Simulation summary

Compound; Space group; Theory; V/N [Å^3/atom]; experiment
InTaO4; C2/m; MACE-MPA-0 (machine-learned potential); 15; InTaO4 (P2/c): volume 11.98 Å³/atom (diffraction)
Rb2BeSiSe4; Fddd; r2SCAN+rVV10; 29; -